First-principles data

DFT (PBEsol) predicts that body-centered cubic niobium (-1.6% biaxial strain parallel to (110)) has a volume of 17 Å³/atom. As measured, unstrained Nb (Im-3m) has a volume of 18.07 Å³/atom (diffraction).
r2SCAN meta-GGA gives FeGaTa [#74] a volume of 14 Å³/atom.
r2SCAN meta-GGA predicts that PbGe2Br6 [C2/m] has a volume of 47 Å³/atom.
rVV10 gives C₃S₈ [#2] a volume of 20 Å³/atom. When C3S8 (P-1) is measured, the volume is 20.98 Å³/atom (diffraction).
DFT-LDA gives Mo₂PtRh [#65] a volume of 14 Å³/atom.
r2SCAN+rVV10 predicts that BiGaLa₄N [#63] has a volume of 29 Å³/atom.
DFT (PBEsol) predicts that Ge₅SSe₂Te₂ [#166] has a volume of 23 Å³/atom.
r2SCAN meta-GGA gives Sr2PdSn8 [P4/mmm] a volume of 27 Å³/atom.
MS0 gives Al₄HgP₄Te [#160] a volume of 23 Å³/atom.
SevenNet-0 (machine-learned potential) predicts that B₃InN₄ [#8] has a volume of 11 Å³/atom.
DFT-LDA gives AsK₂Li [#160] a volume of 27 Å³/atom.
r2SCAN meta-GGA predicts that WMo [Fd-3m] has a volume of 16 Å³/atom.